DFT results

formula; symmetry; system; functional; remark; result; experimental value
WNi2Ir intermetallic; I-4m2; -; r2SCAN; -; "first-neighbor distance r(Ni–Ir) 2.60 Å; first-neighbor distance r(W–Ni) 2.60 Å"; -
CaZnGa2; Cmcm; -; r2SCAN; -; "Ca 3d PDOS at EF (states/eV/Ca atom) 0.38; Zn 3d PDOS at EF (states/eV/Zn atom) 0.014; Ga 4s PDOS at EF (states/eV/Ga atom) 0.070; Ga 4p PDOS at EF (states/eV/Ga atom) 0.31"; -
ordered Mg0.5Cd0.5Te; P3m1; free carriers (electrons); r2SCAN + SOC; -; "Seebeck coefficient at 300 K and a carrier concentration of 1e+18 cm⁻³ -508 μV K⁻¹; Seebeck coefficient at 300 K and a carrier concentration of 1e+19 cm⁻³ -313 μV K⁻¹; Seebeck coefficient at 300 K and a carrier concentration of 1e+20 cm⁻³ -134 μV K⁻¹; Seebeck coefficient at 300 K and a carrier concentration of 1e+21 cm⁻³ -30 μV K⁻¹"; -
V2AmCr2La3O12; P2; -; r2SCAN+U; -; electron effective mass 42.00 m_0; -
YLuCu2C2 (yttrium lutetium copper carbide); Fmmm; -; r2SCAN+SOC; -; mean atomic volume 15.3 Å³ per atom; -
melt-quenched amorphous Ta–Ti–O (23.5 at.% Ta, 5.9 at.% Ti and 70.6 at.% O); -; -; r2SCAN+rVV10; a learned potential made the glass; "mass density ρm 6.831 g cm⁻³; Young's modulus E 97.100 GPa; mean cation coordination number 5.600; mean nearest-neighbour bond distance 1.949 Å; ΔE_form -3.068 eV atom⁻¹"; -
BaCu2V2O8 (barium copper vanadium oxide); I-42d; at 300 K; r2SCAN; -; "lattice thermal conductivity κL 1.8 W m-1 K-1; phonon thermal conductivity of the isotopically pure crystal 1.8 W m-1 K-1; lattice thermal conductivity at a crystallite size of 100 nm 1.5 W m-1 K-1; thermal diffusivity α (lattice only) 0.73 mm²/s; isochoric volumetric heat capacity 2.46 MJ/(m³ K); mode-heat-capacity-weighted average anharmonic linewidth as a percentage of frequency 2.5"; -
copper aluminum telluride; I-42d; -; r2SCAN + SOC; -; "split-off energy Δso 0.49 eV; magnitude of the valence-band spin splitting 1 meV; valence-band spin-splitting coefficient α 0.12 eV Å; conduction band spin-splitting energy 0.00 meV"; -
melt-quenched amorphous Hf2Si2N2O5; -; K interstitial, mean over sites; r2SCAN; "the same calculation in HSE06 failed its lab check in oxides; a learned potential made the glass"; trap level Et − Ev (+1/0) 2.93 eV; -
ThSi2-type YSi2; I41/amd; +0.5% biaxial strain in the (110) plane; HSE06; -; mean atomic volume 19.2 Å³ per atom; unstrained YSi2 (P6/mmm): volume 17.71 Å³/atom (diffraction)
Al2CS; I-42d; holes; HSE06 + SOC; -; (S²σ/τ)_max at T = 300 K subject to abs(S) ≥ 100 μV/K 26 ×10¹⁰ W/(m K² s); -
Cu3Sn; I4/mmm; -; mBEEF; -; "electronic density of states near the Fermi level (within about 0.2 eV) 0.229 states/eV per atom; Fermi-surface average of vF 10.40 10⁵ m/s"; -
SnGe2Se3; P21/m; -; r2SCAN+rVV10 shifted to the HSE06 gap; -; "theoretical absorption onset relative to the band gap 0.41 eV; energy at which direct absorption first reaches 10 per micrometre 1.86 eV; direct absorption coefficient at 589 nm 23 per μm; theoretical maximum power conversion efficiency of a 0.5 μm thick solar cell from direct absorption 18.9 %"; -
Sr3ScIn4 intermetallic; P4/mmm; -; r2SCAN; -; "single-crystal elastic constant C11 51.2 GPa; single-crystal elastic constant C12 28.9 GPa; single-crystal elastic constant C13 32.2 GPa; single-crystal elastic constant C33 51.0 GPa; single-crystal elastic constant C44 36.1 GPa; single-crystal elastic constant C66 35.7 GPa"; -
filled skutterudite Ru4PrAs12; -; -; r2SCAN; -; "unscreened intraband plasma energy 1.57 eV; lowest plasmon frequency 18.91 eV; solar energy absorption of an opaque layer 54 %; luminous transmittance of a 10 nm thick film 22 %; average interband ε₂ between 800 and 2500 nm 8.5"; -
Sn in place of Si at the interface of NiSi(212) on Si(001); -; 1.69×10¹⁴ per cm²; r2SCAN; "the contact is strongly strained; an idealized interface; this method failed its lab check"; "relative energy E_rel on an interior Si lattice site (main interface site taken as zero) 0.52 eV; ΔE (substituting for Si in Si atomic layer 7, with respect to the main interfacial site) 0.50 eV; site energy when replacing a host atom in the third silicon atomic layer, with the main interface site taken as zero 0.19 eV; dopant energy on the Si lattice site in the second Si atomic layer from the interface, relative to the primary interface site 0.07 eV; relative energy E_rel on a lattice site in the 1st atomic plane of Si (main interface site taken as zero) 0.00 eV; ΔE (substituting for Si in bulk NiSi, relative to the main interface site) 0.99 eV"; -
film of a-P0.8Mg0.2O2.2 on 1L-MoS2; -; -; r2SCAN with hybrid band edges; "a learned potential made the glass; this method failed its lab check"; "electron tunneling barrier 2.869 eV; hole tunneling barrier 4.214 eV"; -
Ga2TeS4; I4/m; substitutional N impurity at the S site; r2SCAN+rVV10 with HSE06 band edges; further charges may be stable; "acceptor ionization energy (0/−1) 0.67 eV; trap depth Ec − Et (0/−1) 1.92 eV"; -
B32 ZnLi; -; spin-orbit: if heavy; r2SCAN with the coupling to phonons; -; electronic heat capacity coefficient calculated with r2SCAN, after any correction for spin-orbit interaction 1.99 mJ/(mol K²); -
C2H6O2; P2_12_12_1; substitutional F impurity at the O site, site 4a at 0.23 0.51 0.65; r2SCAN+rVV10 with HSE06 band edges; -; "zero-phonon line for electron capture in charge state +1 3.94 eV; classical barrier for nonradiative electron capture in the +1 charge state 0.06 eV"; -
(20-1)-oriented CrCaOTe2 surface; C2/m; outermost layer half a plane of Te, subsurface half a plane of Cr, half a plane of Te and Te; r2SCAN; -; work function 5.36 eV; -
AlTi7N8; Fm-3m; N migration by the vacancy mechanism, path: the easiest; r2SCAN on a learned potential's paths; -; Em 4.04 eV; -
Ba3Ag8Zn3 intermetallic; Immm; -; r2SCAN; -; "lightness (L*) 85; CIE 1976 a* coordinate 1; colour coordinate b* 2; CIELAB chroma C* 2"; -
SnBaTeO6; P312; at 600 K; r2SCAN; -; "phonon frequency below which 50% of the heat is carried for a grain size of 100 nm 69 cm-1; phonon frequency below which 90% of the heat is carried for a grain size of 100 nm 249 cm-1"; -
Pt5NiZn4 intermetallic; P4/mmm; -; PET-OMat-S (machine-learned potential); -; bulk modulus B 178 GPa; -
AlCaB3O7; Cmme; free carriers (electrons); r2SCAN + SOC; -; "Seebeck coefficient at 600 K and a carrier concentration of 1e+18 cm⁻³ -588 μV K⁻¹; Seebeck coefficient at 600 K and a carrier concentration of 1e+19 cm⁻³ -391 μV K⁻¹; Seebeck coefficient at 600 K and a carrier concentration of 1e+20 cm⁻³ -205 μV K⁻¹; Seebeck coefficient at 600 K and a carrier concentration of 1e+21 cm⁻³ -78 μV K⁻¹"; -
Ca2MgO3; P-3m1; Li on Mg's site; r2SCAN with HSE06 band edges; further charges may be stable; "number of unpaired electrons in the 0 charge state 1; number of unpaired electrons in the -1 charge state 0.00"; -
Sr6SnO8 (strontium tin oxide); Fm-3m; free carriers (electrons); r2SCAN + SOC; -; "Seebeck coefficient at 300 K and a carrier concentration of 1e+18 cm⁻³ -376 μV K⁻¹; Seebeck coefficient at 300 K and a carrier concentration of 1e+19 cm⁻³ -188 μV K⁻¹; Seebeck coefficient at 300 K and a carrier concentration of 1e+20 cm⁻³ -56 μV K⁻¹"; -
FrLi2H3 (francium lithium hydride); Cmcm; -; r2SCAN; -; "hull distance 31 meV atom⁻¹; mass per unit volume 3.49 g cm⁻³; DFT+SOC formation energy -0.345 eV atom⁻¹"; -
In5NAs4; I4/mmm; -; PET-OMat-S (machine-learned potential); without LO-TO splitting; maximum zone-center phonon frequency (no LO-TO splitting) 508 cm-1; -
CdGeSeTe; P3m1; -; r2SCAN+D3(BJ); -; enthalpy of formation -0.17 eV atom⁻¹; -
Cr3Mn; P4/mmm; -; r2SCAN; -; "ρλ along the worst axis 18.6 ×10⁻¹⁶ Ω m²; spin polarization P of the electric current 68 %"; -